DFT results

Crystal  Symmetry  System  lab value  Method  Remark  Result
Ni2Pd(10-10)  P-3m1, No. 164  d_slab = 4.5 Å  -  PBEsol+DMFT  -  γ 117.18 mJ/(mol K²)
B8Ta3V  P6/mmm, No. 191  -  -  DFT (r2SCAN)  -  energy above the convex hull 53 meV/atom; cohesive energy 7.21 eV per atom; density of states at the Fermi energy 0.34 per eV per atom; unenhanced Sommerfeld coefficient γ 9.7 mJ/(mol K²); mass per unit volume 10.72 g cm⁻³; formation energy per atom including spin-orbit coupling -0.697 eV per atom
AlCo2GaMn2Pd2  P-4m2, No. 115  -  -  DFT (r2SCAN)  -  energy above the convex hull 18 meV/atom; cohesive energy 4.29 eV per atom; density of states at the Fermi energy 0.26 per eV per atom; unenhanced Sommerfeld coefficient γ 4.88 mJ/(mol K²); mass per unit volume 8.43 g cm⁻³
F4Zr  P21/c, No. 14  -  F4Zr (C2/c): density = 4.5 g/cm³, heat capacity = 103.7 J/(mol K) (298.15 K, evaluated compilation)  DFT (r2SCAN)  -  crystal density (300 K) 4.57 g cm⁻³; bulk modulus without zero-point or thermal effects 97 GPa; bulk modulus at 0 K 97 GPa; bulk modulus at 300 K 97 GPa; heat capacity at constant pressure (T = 300 K) 103.5 J/(mol K); specific heat (300 K) 0.619 J g⁻¹ K⁻¹
Mo2O6W(001)  P42/mnm, No. 136  d_slab = 8.1 Å  -  PBEsol+DMFT  -  γ 11.295 mJ/(mol K²)
AsCo2PSr(100)  I4mm, No. 107  d_slab = 5.7 Å  -  PBEsol+DMFT  -  γ 22.130 mJ/(mol K²)
Al2Co3Mn  P-3m1, No. 164  -  -  DFT (r2SCAN)  -  energy above the convex hull 6 meV/atom; cohesive energy 4.51 eV per atom; density of states at the Fermi energy 0.41 per eV per atom; unenhanced Sommerfeld coefficient γ 5.76 mJ/(mol K²); mass per unit volume 6.93 g cm⁻³
HfCu2Au8  C2/m  -  -  DFT (r2SCAN)  -  energy above the convex hull 25 meV/atom; cohesive energy 3.97 eV per atom; density of states at the Fermi energy 0.24 per eV per atom; unenhanced Sommerfeld coefficient γ 6.3 mJ/(mol K²); mass per unit volume 17.03 g cm⁻³; formation energy per atom including spin-orbit coupling -0.212 eV per atom
MoTa4  I4/mmm, No. 139  -  -  DFT (r2SCAN)  -  energy above the convex hull 20 meV/atom; cohesive energy 7.57 eV per atom; density of states at the Fermi energy 1.08 per eV per atom; unenhanced Sommerfeld coefficient γ 12.80 mJ/(mol K²); mass per unit volume 15.58 g cm⁻³; formation energy per atom including spin-orbit coupling -0.087 eV per atom
a-SiO2–La2O3 (83.7 mol% SiO2, 16.3 mol% La2O3)  -  -  -  r²SCAN+rVV10  a learned potential made the glass  vibrational contribution to the entropy at 300 K 2.08 k_B per atom; ZPVE 90.9 meV/atom
CEu2O7V  P-1, No. 2  -  -  DFT (r2SCAN)  -  energy above the convex hull 0.0 meV/atom; cohesive energy 6.11 eV per atom; density of states at the Fermi energy 0.93 per eV per atom; unenhanced Sommerfeld coefficient γ 24.2 mJ/(mol K²); mass per unit volume 5.62 g cm⁻³
Li3MnS8U3  R-3m, No. 166  -  -  DFT (r2SCAN)  -  energy above the convex hull 50 meV/atom; cohesive energy 4.83 eV per atom; density of states at the Fermi energy 0.25 per eV per atom; unenhanced Sommerfeld coefficient γ 8.8 mJ/(mol K²); mass per unit volume 5.34 g cm⁻³; formation energy per atom including spin-orbit coupling -1.625 eV per atom
La3Cu4P4O2  I4/mmm  -  -  DFT (r2SCAN)  -  entropy of lattice vibrations at 50 K 44 J/(mol K); entropy of lattice vibrations at 100 K 136 J/(mol K); entropy of lattice vibrations at 200 K 294 J/(mol K); entropy of lattice vibrations at 298 K 406 J/(mol K); entropy of lattice vibrations at 600 K 621 J/(mol K); entropy of lattice vibrations at 1000 K 784 J/(mol K)
CrO3Ti  P1, No. 1  -  -  r²SCAN+U  -  entropy of lattice vibrations at 50 K 1.5 J/(mol K); entropy of lattice vibrations at 100 K 10.5 J/(mol K); entropy of lattice vibrations at 200 K 42.0 J/(mol K); entropy of lattice vibrations at 298 K 74.0 J/(mol K); entropy of lattice vibrations at 600 K 147.5 J/(mol K); entropy of lattice vibrations at 1000 K 208.0 J/(mol K)
α-Sn  Fd-3m, No. 227  -  heat capacity = 25.8 J/(mol K) (grey, 298 K)  DFT (r2SCAN)  -  constant-volume heat capacity at 50 K 11.2 J/(mol K); constant-volume heat capacity at 100 K 18.9 J/(mol K); constant-volume heat capacity at 200 K 23.1 J/(mol K); constant-volume heat capacity at 298 K 24.1 J/(mol K); constant-volume heat capacity at 600 K 24.7 J/(mol K); constant-volume heat capacity at 1000 K 24.9 J/(mol K)
RhTa4  I4/m, No. 87  -  -  PBEsol+DMFT  -  γ 8.585 mJ/(mol K²)
CuGaZn  F-43m, No. 216  -  -  DFT (r2SCAN)  -  energy above the convex hull 77 meV/atom; cohesive energy 2.77 eV per atom; density of states at the Fermi energy 0.31 per eV per atom; unenhanced Sommerfeld coefficient γ 2.19 mJ/(mol K²); mass per unit volume 7.10 g cm⁻³
La6Bi2ON  Fm-3m  -  -  r²SCAN+rVV10  -  energy above the convex hull 77 meV/atom; cohesive energy 5.27 eV per atom; density of states at the Fermi energy 0.89 per eV per atom; unenhanced Sommerfeld coefficient γ 21.0 mJ/(mol K²); mass per unit volume 8.17 g cm⁻³; formation energy per atom including spin-orbit coupling -1.441 eV per atom
hcp Sc  P63/mmc  -  heat capacity = 25.6 J/(mol K) (hcp)  DFT (r2SCAN)  -  constant-volume heat capacity at 50 K 5.7 J/(mol K); constant-volume heat capacity at 100 K 15.7 J/(mol K); constant-volume heat capacity at 200 K 22.0 J/(mol K); constant-volume heat capacity at 298 K 23.6 J/(mol K); constant-volume heat capacity at 600 K 24.6 J/(mol K); constant-volume heat capacity at 1000 K 24.8 J/(mol K)
Cu4Se4Ti  I-42m, No. 121  -  -  DFT (r2SCAN)  -  entropy of lattice vibrations at 50 K 40.5 J/(mol K); entropy of lattice vibrations at 100 K 117.9 J/(mol K); entropy of lattice vibrations at 200 K 240.3 J/(mol K); entropy of lattice vibrations at 298 K 322.2 J/(mol K); entropy of lattice vibrations at 600 K 474.3 J/(mol K); entropy of lattice vibrations at 1000 K 587.7 J/(mol K)
Au4Y2Zn3  Cmce, No. 64  -  -  DFT (r2SCAN)  -  energy above the convex hull 34 meV/atom; cohesive energy 3.56 eV per atom; density of states at the Fermi energy 0.46 per eV per atom; unenhanced Sommerfeld coefficient γ 9.81 mJ/(mol K²); mass per unit volume 11.28 g cm⁻³; formation energy per atom including spin-orbit coupling -0.654 eV per atom
Ga7Ni3  Im-3m, No. 229  -  -  DFT (r2SCAN)  -  entropy of lattice vibrations at 50 K 37 J/(mol K); entropy of lattice vibrations at 100 K 121 J/(mol K); entropy of lattice vibrations at 200 K 257 J/(mol K); entropy of lattice vibrations at 298 K 349 J/(mol K); entropy of lattice vibrations at 600 K 518 J/(mol K); entropy of lattice vibrations at 1000 K 644 J/(mol K)
KS2Tb  R-3m, No. 166  -  -  r²SCAN+rVV10  -  constant-volume heat capacity at 50 K 27.2 J/(mol K); constant-volume heat capacity at 100 K 61.6 J/(mol K); constant-volume heat capacity at 200 K 86.8 J/(mol K); constant-volume heat capacity at 298 K 93.6 J/(mol K); constant-volume heat capacity at 600 K 98.0 J/(mol K); constant-volume heat capacity at 1000 K 99.2 J/(mol K)
CsGdHgSe3  Cmcm  -  -  r²SCAN+rVV10  -  constant-volume heat capacity at 50 K 80.4 J/(mol K); constant-volume heat capacity at 100 K 122.4 J/(mol K); constant-volume heat capacity at 200 K 141.6 J/(mol K); constant-volume heat capacity at 298 K 145.8 J/(mol K); constant-volume heat capacity at 600 K 148.8 J/(mol K); constant-volume heat capacity at 1000 K 149.4 J/(mol K)
Cd2LiYb3  P-3m1, No. 164  -  -  DFT (r2SCAN)  -  energy above the convex hull 6 meV/atom; cohesive energy 1.90 eV per atom; density of states at the Fermi energy 1.09 per eV per atom; unenhanced Sommerfeld coefficient γ 15.42 mJ/(mol K²); mass per unit volume 7.83 g cm⁻³; formation energy per atom including spin-orbit coupling -0.277 eV per atom
Cu4FePd7  P-3m1, No. 164  -  -  DFT (r2SCAN)  -  energy above the convex hull 48 meV/atom; cohesive energy 4.17 eV per atom; density of states at the Fermi energy 0.46 per eV per atom; unenhanced Sommerfeld coefficient γ 13.1 mJ/(mol K²); mass per unit volume 10.66 g cm⁻³
TaTe4  P4/ncc  -  -  r²SCAN+rVV10, harmonic, at constant volume  -  harmonic phonon specific heat C_ph at 298 K using the r2SCAN functional 121.0 J/(mol K)
Ag4Ca2GaZn3  P-4m2, No. 115  -  -  DFT (r2SCAN)  -  energy above the convex hull 75 meV/atom; cohesive energy 2.50 eV per atom; density of states at the Fermi energy 0.47 per eV per atom; unenhanced Sommerfeld coefficient γ 11.0 mJ/(mol K²); mass per unit volume 6.36 g cm⁻³
Ni5P2Sr  Immm, No. 71  -  -  DFT (r2SCAN)  -  energy above the convex hull 44 meV/atom; cohesive energy 4.55 eV per atom; density of states at the Fermi energy 0.67 per eV per atom; unenhanced Sommerfeld coefficient γ 12.56 mJ/(mol K²); mass per unit volume 6.77 g cm⁻³
TaNb3As4  C2  -  -  DFT (r2SCAN)  -  directionally averaged linear coefficient of thermal expansion (CTE) at 300 K 6.252 ppm/°C; overall Grueneisen parameter (T = 300 K) 1.508; heat capacity at 300 K under constant pressure 185.28 J/(mol K); S_298.15 225.28 J/(mol K)
VMo2PtS8  P2/m  -  -  PBEsol+DMFT  -  γ 36.65 mJ/(mol K²)
GeO6V2  P-1, No. 2  -  -  DFT (r2SCAN)  -  energy above the convex hull 73 meV/atom; cohesive energy 5.66 eV per atom; density of states at the Fermi energy 0.05 per eV per atom; unenhanced Sommerfeld coefficient γ 1.08 mJ/(mol K²); mass per unit volume 4.85 g cm⁻³